Calculated properties

HfPdNiAl (P-6m2) by LDA (VWN) (remark: doubtful: it includes the strain energy of another functional's geometry) -> ΔE relative to P-3m1 13.89 meV atom⁻¹
RbBiO2 (C2/c), at 300 K by r2SCAN meta-GGA -> median group speed of heat-carrying modes in the direction of poorest heat conduction 0.96 km/s, median lifetime of phonons carrying heat along the worst-conducting direction 19 ps
zircon-type ZrSiO4 by optB88-vdW -> elastic constant C33 449 GPa, elastic constant C44 104 GPa, elastic constant C66 46.3 GPa; vs experimental value: C33 489.3 GPa (zircon, single crystal, 298 K, nonmetamict), C44 113.5 GPa (zircon, 293 K, resonant ultrasound spectroscopy), C66 48.5 GPa (zircon)
BaCaGa4O8 (P-31m) by r2SCAN meta-GGA -> compression modulus 110 GPa